Simulation summary

Heusler GaMnCo₂(110) surface, thickness t = 8.0 Å by rSCAN -> calculated electronic band gap 0.00 eV [observed: bulk GaMnCo2 (L2_1 full Heusler, Fm-3m): band gap 0 eV (metallic, no gap)]
LaMnIrGe2 [I-4m2], (001) surface, ending in Ge over MnIr by r2SCAN meta-GGA -> work function φ 4.62 eV
MgZnTeS [R3m] by r²SCAN+rVV10 -> r2SCAN Boltzmann-transport lattice thermal conductivity κ_l along the best-conducting direction at 300 K 17.48 W/m·K
tetragonal CuRhTi(110) surface [#107], thickness t = 11.1 Å by r²SCAN+SOC -> DOS near E_F (about ±0.2 eV) 0.689 states/eV per atom
zircon-type YAsO₄, single point on the r2SCAN geometry by DD-r²SCANH with spin-orbit coupling -> calculated electronic band gap 7.78 eV
Pb3Cu3(PO4)4 [C2/c] by r2SCAN meta-GGA -> Pugh's ratio B/G 2.19, P-wave velocity V_P 4.45 km s⁻¹, speed of sound (transverse waves) 2.37 km s⁻¹, average acoustic velocity 2.65 km s⁻¹, Debye temperature T_D 331 K, minimal lattice thermal conductivity (k_min) 0.90 W/m·K
triclinic In₃AuO₆ [#2], T/K = 300 by r2SCAN meta-GGA -> phonon thermal conductivity (κ_ph) 7.6 W/m·K, lattice thermal conductivity κ_l in the absence of isotopic disorder 7.6 W/m·K, lattice thermal conductivity at a grain size of 100 nm 4.8 W/m·K, lattice heat diffusivity 2.9 mm²/s, volumetric heat capacity at constant volume 2.66 MJ/(m³ K), mode-heat-capacity-weighted average anharmonic linewidth as a percentage of frequency 2.5
trigonal Mo₃AlGa₃Mn₂BeMgO₁₆ [#156] by HSE06 hybrid DFT -> enthalpy of formation -2.19 eV per atom
hexagonal Sn₃Ag₂Ca [#191] by HSE06 hybrid DFT (remark: without LO-TO splitting) -> top zone-centre optical mode 181 1/cm
rhombohedral MnTl₃Na₃Cl₈ [#166] by r²SCAN+U+rVV10 -> energy above the convex hull 39 meV/atom, density ρ 4.15 g/cm^3, formation energy per atom including spin-orbit coupling -1.564 eV per atom
orthorhombic PtCoV [#63] by r2SCAN meta-GGA -> Co quadrupolar coupling magnitude 20.7 MHz, highest NQR transition frequency for Co 4.40 MHz
rhodium(111) on a lanthanum oxybromide (001) substrate by r²SCAN+rVV10 -> interfacial separation 2.59 Å